Calculated properties

With r2SCAN, we obtain for KRaSiO3(OH) (P21) a mean atomic volume of 15.9 Å3/atom.
Calculations on Li5In4 (P-3m1) with MACE-MPA-0 (machine-learned potential) yield a mean atomic volume of 19.5 Å3/atom.
With vdW-DF2, we obtain for Heusler Pd2TiSn (Fm-3m) a mean atomic volume of 18.4 Å3/atom.
With PBEsol0, we obtain for Sc2O2S (P-3m1) a mean atomic volume of 13.2 Å3/atom. In experiments on Sc2O2S (P63/mmc), the volume is 13.43 Å³/atom (diffraction).
With PBEsol, we obtain for CaTlO6Br (P312) a mean atomic volume of 13.4 Å3/atom.
Calculations on CoNb2O6 (P42/mnm) with r2SCAN+U yield a mean atomic volume of 11.5 Å3/atom. Measurements on CoNb2O6 (Pbcn) find a volume of 11.32 Å³/atom (diffraction).
With r2SCAN, we obtain for Ca3La3Au4 (Amm2) a mean atomic volume of 28.6 Å3/atom.
With PBEsol, we obtain for Y3PTe2 (P-3m1) a mean atomic volume of 26.0 Å3/atom.
With HSE06, we obtain for Cu2C2N2SeS (Pm) ((3,3) superlattice) a mean atomic volume of 19.2 Å3/atom.
With r2SCAN+rVV10, we obtain for NiVTe2 (Cmce) a mean atomic volume of 21.9 Å3/atom.
Calculations on FePt2Zn (P4/mmm) ((001) biaxial strain, ε = +2.4%) with PBEsol yield a mean atomic volume of 14.0 Å3/atom.
With r2SCAN+rVV10, we obtain for PtGeSe (Pca21) a mean atomic volume of 18.4 Å3/atom. As measured, it has a volume of 18.24 Å³/atom (diffraction).
With r2SCAN, we obtain for Li2WO3(TeO3) (P21/c) a mean atomic volume of 12.2 Å3/atom. Measurements on it find a volume of 12.21 Å³/atom (293 K, diffraction).
Calculations on Ta2Co3NiSi6 (R3m) with PBEsol yield a mean atomic volume of 13.7 Å3/atom.
With r2SCAN+rVV10, we obtain for Ag2PbTe3 (Immm) a mean atomic volume of 27.1 Å3/atom.
With r2SCAN+rVV10, we obtain for NaAgTiCl6 (P312) a mean atomic volume of 24.1 Å3/atom.